Calculated properties

Bi₂Ni₂S₅ (space group C2/m) | r²SCAN+rVV10 | volume: 20 Å³/atom
AlTeBr (space group P2₁/c) | r²SCAN+rVV10 shifted to the HSE06 gap | direct absorption onset at α = 1 μm⁻¹: 3.81 eV | computed absorption edge offset above E_g: 0.19 eV | direct absorption onset at α = 10 μm⁻¹: 4.12 eV | optical absorption coefficient for vertical transitions at a wavelength of 589 nm: 0.00 per μm | limiting efficiency of a 0.5-micrometre-thick solar cell based on the direct absorption spectrum: 0.2 %
Co3C (space group Pnma), at 300 K | r2SCAN (remark: metallic, and in good metals electrons carry most of the heat; the lattice part leaves out scattering by electrons, so may be too high) | grain-interior phonon thermal conductivity parallel to a at 100 nm grain size: 3.8 W m-1 K-1 | phonon thermal conductivity in the b direction inside one 100 nm grain: 4.0 W m-1 K-1 | intragrain lattice thermal conductivity along c for a grain size of 100 nm: 2.9 W m-1 K-1
Re23OsAl24Si24 (space group Amm2) | r2SCAN | calculated density: 9.91 g/cm^3 | energy relative to the most stable decomposition products: 10 meV per atom | cohesive energy: 5.79 eV per atom | D(E_F): 0.13 per eV per atom
LiPdRhF₆ (space group P3̄1c) | r2SCAN | m_n* parallel to the (001) plane: 14 m0 | effective electron mass in the c direction: 36 m0
PbSiO₄ (space group P2/c) | PET-OMat-S (machine-learned potential) | isotropic average of the lattice thermal conductivity tensor at room temperature: 8.229 W m-1 K-1 | isotopically pure lattice thermal conductivity κ_pure at room temperature, averaged over x, y and z: 8.256 W m-1 K-1
AlPoBr (space group P2₁/c) | r²SCAN+rVV10 (remark: without LO-TO splitting) | top zone-centre optical mode: 395 1/cm
Sr₆Se₅ (space group C2/m) | r²SCAN+rVV10 | NN Sr–Se separation: 3.11 Å
CaSb3O(PO4)3 (space group P21/m) | r2SCAN | volume: 15 Å³/atom
LiVS2 (space group C2/m) | r2SCAN | volume: 16 Å³/atom [lab value: LiVS2 (P-3m1): volume = 15.19 Å³/atom (diffraction)]
aluminogermanate sodalite Li₄Al₃Ge₃O₁₂Cl | r2SCAN (remark: signs depend on the cell's orientation) | piezoelectric constant e14: 0.21 C/m2
RbAg₃Te₂ (space group P3̄m1) | PET-OMat-S (machine-learned potential) | lowest optical phonon frequency at Γ (imaginary shown as negative): 34.70 1/cm
C₆H₁₂PON₃ (space group R3m) | r²SCAN+rVV10 | density-of-states mass of conduction electrons: 1.7 m0 | 300 K effective density of conduction-band states N_C: 5.7e+19 cm^-3 | energy distance from the lowest conduction band to the next: 0.83 eV | effective mass of holes: 2.6 m0 | density of states effective mass of holes: 4.4 m0 | hole effective density of states (Nv) at room temperature: 2.3e+20 cm^-3
Li₂InBr₃ (space group P4̄m2) | r²SCAN+rVV10 | magnitude of the In quadrupole coupling constant: 2.53 MHz | highest NQR transition frequency for In: 0.422 MHz
WMoSi₂C₄ (space group P3m1) | HSE06 (remark: without LO-TO splitting) | top zone-centre optical mode: 840 1/cm
matlockite (PbClF) (space group P4/nmm) | r2SCAN | formation energy per atom: -2.0 eV per atom [lab value: formation enthalpy = -534.7 kJ/mol, or -1.847 eV/atom (298 K)]